Measurements on LiGaSe2 (Pna21) find a = 6.832, b = 8.237, c = 6.535 Å (diffraction, on the paper's own axes).
Q: What does SCAN give for orthorhombic LGSe?
A: The a-axis length is 6.867 Å, the unit cell dimension b is 8.242 Å and the lattice constant c is 6.586 Å.

Q: What does r²SCAN give for orthorhombic PdNa$_{3}$H$_{4}$ (Pmn2$_{1}$, no. 31)?
A: The ε$_{2}$^inter(3 eV) is 0.87 and the ε$_{2}$^inter(5 eV) is 3.4.